Simulation summary

## TaNi2Ga (Fm-3m, No. 225)
PET-OMAD-S (machine-learned potential) results
Hill shear modulus: 32.58 GPa
modulus of elasticity (Hill average): 92.66 GPa
single-crystal elastic constant C11: 209.3 GPa
single-crystal elastic constant C12: 191.7 GPa
single-crystal elastic constant C44: 71.83 GPa
ν (Hill average): 0.422

## PdPtSn2 (P-3m1)
PBEsol results
single-crystal elastic constant C13: 95.55 GPa
single-crystal elastic constant C33: 240.4 GPa
single-crystal elastic constant C44: 64.10 GPa
directionally averaged bare plasma frequency: 7.154 eV
Drude plasma frequency for light polarized in the basal plane: 7.932 eV
ω_p ∥ c: 5.261 eV

## MoTaC2 (P-3m1, No. 164), on the lattice of MoVC2
PBEsol results
product of resistivity and electron mean free path in the ab plane: 7.898 10⁻¹⁶ Ω m²
ρ_0λ along c: 8.061 10⁻¹⁶ Ω m²

## SbBr3 (R-3c)
r²SCAN+rVV10 results
theoretical density: 4.70 g cm⁻³
ΔE vs. competing phases: 54 meV per atom
E_coh per atom: 2.42 eV per atom
observed: SbBr3 (phase not stated): density = 4.35 g/cm³ (298 K), cohesive energy = 2.25 eV per atom (heats of formation)

## B2 RhIn
SevenNet-0 (machine-learned potential) results
V/N: 17.0 Å³ per atom
observed: volume = 16.32 Å³/atom (diffraction)

## Cs2AgMnCl6 (Fm-3m, No. 225)
r²SCAN+rVV10 results
theoretical density: 4.08 g cm⁻³
E_coh per atom: 3.36 eV per atom
electronic density of states at the Fermi level N(E_F): 0.129 per eV per atom

## Ba2ThN2 (P-3m1, No. 164)
vdW-DF-cx results
V/N: 25.4 Å³ per atom

## Al2SbP (P-4m2, No. 115)
PBEsol results
Hill shear modulus: 35.66 GPa
modulus of elasticity (Hill average): 90.94 GPa
highest zone-center phonon frequency of the computed cell: 383.3 cm-1
AlSb–AlP mixing energy (F-43m endmembers as reference): 70.39 meV per atom
ν (Hill average): 0.275
longitudinal sound velocity v_l (polycrystalline): 5.735 km s⁻¹

## Pt3Sn7Bi2 (P3m1, No. 156)
r2SCAN results
incompressibility: 77 GPa

## K2NiF6 (Fm-3m, No. 225)
PBEsol results
incompressibility: 24 GPa

## LaRhSi3 (I4mm, No. 107)
PBEsol results
room-temperature resistivity: 27.8 μΩ·cm

## CsGeAs3O6 (R3)
r2SCAN results
theoretical density: 3.47 g cm⁻³
ΔE vs. competing phases: 87 meV per atom
E_coh per atom: 4.14 eV per atom